First-principles data

When NaNp₂Cl₈ (#12) is calculated with r2SCAN+U, the V_zz(Na) is -0.95 ×10²¹ V/m², the Na-site field-gradient asymmetry parameter is 0.56, the modulus of the sodium nuclear quadrupole coupling e²Qq/h is 2.39 MHz and the highest Na NQR frequency is 1.26 MHz.
When Ba₃La₂ZnPb₃ (#193) is calculated with DFT (r2SCAN), the bulk elastic modulus is 32 GPa.
We ran hybrid DFT (HSE06) on a (1 0 0)-oriented surface of ZnGaON (#29) (terminated by ZnGaON over ZnGaON, from the bulk band edges) and found that its surface electron affinity χ is 3.9 eV.
We ran DFT (r2SCAN) on Sr₃Te₄O₁₁ (#2) and found that its volume per atom is 17 Å3/atom. In experiments on Sr3Te4O11 (P1), the volume is 16.54 Å³/atom (diffraction).
We ran DFT-PBEsol on Mg₂La₃Sn (#65) and found that its volume per atom is 30 Å3/atom.
We ran DFT (r2SCAN) on magnesium metavanadate (MgV₂O₆) (#15) and found that its V_zz(Mg) is -0.51 ×10²¹ V/m², its Mg-site field-gradient asymmetry parameter is 0.91, its modulus of the magnesium nuclear quadrupole coupling e²Qq/h is 2.45 MHz, its highest Mg NQR frequency is 0.657 MHz, its V_zz(V) is -3.87 ×10²¹ V/m² and its V-site field-gradient asymmetry parameter is 0.28.
We ran r2SCAN with HSE06 band edges on Cl incorporated on the O sublattice in lanthanum selenite (La₂(SeO₃)₃) (#62) (site 4c at 0.16 0.25 0.07) and found that its PL FWHM (300 K, hole capture, initial charge -1) is 0.64 eV.
When N incorporated on the S sublattice in ordered GeSe₀.₂₅S₀.₇₅ (#2) (site 2i at 0.21 0.69 0.15, in the growth that favours it most) is calculated with r2SCAN+rVV10 with HSE06 band edges (remark: further charges may be stable), the formation energy at the VBM for charge state +1 is 2.49 eV, the formation energy at the VBM for charge state 0 is 2.32 eV and the formation energy at the VBM for charge state -1 is 2.54 eV.